First-principles data

Lu2Ga2AlN5 (I4mm)
functional: GGA-PBE
harmonic average of the effective mass of holes over crystal directions: 0.354 m₀

orthorhombic potassium gold selenide KAuSe (Cmcm, #63)
functional: GGA-PBE
volume per atom: 32.5 Å3/atom
expt.: volume = 29.27 Å³/atom (diffraction)